Crystal	Symmetry	Case	lab value	Theory	Volume [Å³/atom]
Cs2KI3	P-3m1, no. 164	-	-	r²SCAN+rVV10	51.6
La3Ni	Pnma, no. 62	-	-	DFT-PBEsol	28.3
ScTi3N2	P6_3/mmc, no. 194	-	-	DFT-r2SCAN	12.9
Ca2Ir2Al7Cd	P2/m	-	-	DFT-HSE06	19.4
Dy2Ni2Sn	P4/mbm, no. 127	-	-	DFT-r2SCAN	19.4
Y2B5	P2_1/c, no. 14	-	-	DFT-r2SCAN	12.5
Ge5Te3	P-3m1, no. 164	-	-	r²SCAN+rVV10	26.9
SrIn1.25Y0.75O4	Pnma	random alloy	-	DFT-r2SCAN	13.8
Tl2Sn2S5	C2/c, no. 15	-	volume 25.97 Å³/atom (diffraction)	r²SCAN+rVV10	26.0
W2Mo2CrN5	P3m1, no. 156	P3m1 configuration, 9% heteroatomic pairs	-	DFT-r2SCAN	9.8
CaRhO3	P2_1/m, no. 11	-	-	DFT-r2SCAN	11.2
thortveitite (Sc2Si2O7)	C2/m, no. 12	at a pressure of 10 GPa	Sc2Si2O7 (C2/m) at ambient pressure: volume 11.47 Å³/atom (diffraction)	rSCAN	10.9
BaRh4B4	P4_2/n, no. 86	-	-	DFT-r2SCAN	13.2
VSi	P213	-	-	OFR2	13.0
orthorhombic MgGeN2	Pna21	-	-	DFT-r2SCAN	11.7
Sr2AuP	R-3m, no. 166	-	-	r²SCAN+rVV10	30.8
Y5GaAl4	P4/mmm, no. 123	-	-	DFT-r2SCAN	23.2
PbAu2GeO4	I222, no. 23	-	-	DFT-PBEsol	16.1
ScNaTe2	P-3m1, no. 164	-	-	DFT-r2SCAN	29.1
CrCu8	I4/mmm, no. 139	-	-	DFT-HSE06	12.5
Ba2AuGa4Ge3	P-4m2, no. 115	-	-	DFT-r2SCAN	22.9
Mn2NiAl3	P4/mmm, no. 123	-	-	DFT-r2SCAN	12.9
TeSeO4	Ima2, no. 46	-	TeSeO4 (P1): volume 15.14 Å³/atom (diffraction)	DFT-r2SCAN	15.7
TiMo3	P4/mmm, no. 123	-	-	DFT-r2SCAN	15.6